Measured properties

- Ca2Al2SiO7 (gehlenite, P-421m, Z = 2): cell volume (lab-measured) 300 Å³
- AuCu3 (L1_2, Pm-3m, 4 atoms per cell, 293 K): cell volume (lab-measured) 52 Å³
- V2PbO6 (Pnma, 36 atoms per cell): cell volume (lab-measured) 458 Å³
- CeRh3 (Cu3Au type, Pm-3m, 4 atoms per cell): cell volume (lab-measured) 65 Å³
- FePH5CO8 (P21/c, 64 atoms per cell, 120 K, diffraction): cell volume (lab-measured) 614 Å³
- FeH10N2OF5 (Pbcn, 76 atoms per cell, diffraction): cell volume (lab-measured) 679 Å³
- SmN (Fm-3m, 8 atoms per cell, powder): cell volume (lab-measured) 128 Å³
- SmCuSi (P63/mmc, Z = 2, diffraction): cell volume (lab-measured) 116 Å³
- NH3 (cubic, D0_1, P213, Z = 4, frozen solid): cell volume (lab-measured) 136 Å³
- K3Co(NO2)6 (J2_1 or related cubic structure, Fm-3, Z = 4): cell volume (lab-measured) 1150 Å³
- RbPH2O4 (Fdd2, 64 atoms per cell, diffraction): cell volume (lab-measured) 835 Å³
- Mg3WN4 (Pmn21, 16 atoms per cell, 295 K, laboratory powder XRD): cell volume (lab-measured) 207 Å³